1. ZrTiC (R3m): GGA-PBEsol heat of formation -0.67 eV per atom
2. cubic Ru2TcSc (Fm-3m): r²SCAN heat of formation -0.11 eV per atom
3. rhombohedral Hg3BO3 (R-3): GGA-PBEsol heat of formation -1.00 eV per atom
4. cubic OsMoTa2 (Fm-3m): r²SCAN heat of formation -0.45 eV per atom
5. orthorhombic BiSBr (Pmmn), non-spin-polarized: r²SCAN+rVV10 heat of formation -0.59 eV per atom; vs lab value: BiSBr (Pnma): formation enthalpy -168 kJ/mol (at 298 K, from decomposition pressures)
6. tetragonal AlIrTi2 (P4/mmm): GGA-PBE (remark: doubtful: it includes the strain energy of another functional's geometry) heat of formation -0.56 eV per atom
7. PbBiO2Br (P4mm): r²SCAN heat of formation -1.25 eV per atom
8. tetragonal Ca2LiSi2 (P4/mbm): r²SCAN heat of formation -0.43 eV per atom